Computed values

Pd5Au4Bi (P4/mmm) by DFT (r2SCAN) (remark: elastically unstable) → ρ_calc 14.8 g/cm^3
trigonal NdSmO2Se (P3m1) by DFT (r2SCAN) → VB1–VB2 splitting 0.00 eV
cubic LaAlF6 (Fm-3m) by DFT (r2SCAN) → first-neighbor distance r(Al–F) 1.81 Å, first-neighbor distance r(La–F) 2.33 Å
SrCaTi2N4 (P4mm) by DFT (r2SCAN) → directionally averaged hole effective mass (harmonic mean) 0.447 m_0
tetragonal Mo2CrB2 (P4/mbm) by DFT (r2SCAN) → volume dependence of the magnetic moment, ∂ln m/∂ln V 7.05, bulk modulus under hydrostatic loading 288 GPa
tetragonal Li2(BF4)F (I41/amd) by r2SCAN+rVV10 → E_form -3.2 eV atom⁻¹
orthorhombic HfTa2Si (Cmcm) by DFT (r2SCAN) → interband contribution to ε2 at 3 eV 14, interband contribution to ε2 at 5 eV 10
orthorhombic TiAl2 (Cmcm) by DFT (r2SCAN) → electron-phonon mass enhancement parameter λ 0.469, conduction-electron mean free path at 300 K 4.856 nm
CuSnIrS4 (Imma), at 300 K by DFT (r2SCAN) → 100 × F_cubic/F_harmonic at classical thermal displacements 15, percentage contribution of four-phonon processes to the scattering of heat-carrying phonons 13, percentage contribution of tunneling to thermal conductivity 3
rhombohedral GeSbAsSe5 (R3m) by r2SCAN+rVV10 → volume 24 A^3/atom
tetragonal Sr5Sb3F (I4/mcm) by r2SCAN+rVV10 → effective mass of electrons 0.53 m_0
In2Al4Te5Se (Cm) by HSE06+D3 → theoretical band-gap energy 2.1 eV
orthorhombic K2NiSe2 (Immm) by r2SCAN+rVV10 → hull distance 0.0 meV/atom, cohesive energy of the solid 3.40 eV atom⁻¹, ρ_calc 3.91 g/cm^3
orthorhombic La2Co2Ga (Immm) by DFT (r2SCAN) (remark: The state that began with all its spins parallel has lost its moments, and lies 48 meV per spin above this order in r2SCAN, which is far less than parallel spins do in the model. So its spins don't follow the model, and none of these values can be relied on) → Weiss constant θ -366 K
monoclinic PdGeS3 (C2/m), Pd antisite on the Ge site (PdGe) by r2SCAN+rVV10 with HSE06 band edges → emission linewidth at 300 K for hole capture by the -1 charge state 0.25 eV
orthorhombic MgNiGaO4 (Imma), +0.5% (100) biaxial strain by DFT (PBEsol) → mean density of states in a window of roughly ±0.4 eV centred on EF 0.247 states/eV per atom, spin polarisation in the vicinity of the Fermi level 60.64 %, maximum local spin moment 0.727 μ_B, E(ε) − E(0) 0.449 meV/atom, mean in-plane stress σ∥ (positive = tensile) 1.702 GPa
6H-SrIrO3 (C2/c), neutral missing O atom (VO), 8f site at (0.23, 0.26, 0.26), O-rich conditions by DFT (r2SCAN) → E_f (unrelaxed) 3.57 eV, change in net magnetic moment 0.3 μ_B
orthorhombic TiRhSi (Pnma) by DFT (r2SCAN) → Fermi-level DOS projected onto Ti 3d orbitals (per eV per Ti atom) 1.49, Fermi-level DOS projected onto Rh 4d orbitals (per eV per Rh atom) 0.60, Fermi-level DOS projected onto Si 3p orbitals (per eV per Si atom) 0.27
monoclinic Ca2Ir2In3Ga (Cm) by DFT (r2SCAN) → reflectance (λ = 450 nm) 47 %, reflectance (λ = 550 nm) 50 %, reflectance (λ = 633 nm) 52 %, reflectance (λ = 650 nm) 53 %
trigonal In2GaNSb2 (P3m1) by DFT (r2SCAN) → E_form 0.1 eV atom⁻¹
orthorhombic LaY2Mg3RhIr2 (Amm2) by DFT (r2SCAN) → bulk elastic modulus 90 GPa
orthorhombic scandium(III) sulfide (Fddd), -1.2% (001) biaxial strain by hybrid DFT (HSE06) → theoretical minimum direct energy gap 1.910 eV, directionally averaged hole effective mass (harmonic mean) 0.492 m_0, E(ε) − E(0) 2.525 meV/atom, mean in-plane stress σ∥ (positive = tensile) -1.609 GPa; vs measured: unstrained Sc2S3 (Fddd): band gap 2.53 eV (powder, diffuse reflection spectroscopy)
cubic MgPd2Sb(110) surface (Fm-3m) by DFT (r2SCAN) → E_surf 0.8 J m⁻²
monoclinic Ba2V3O9 (P21) by hybrid DFT (HSE06) → largest absolute integrated magnetization in any V atomic sphere 0.72 μ_B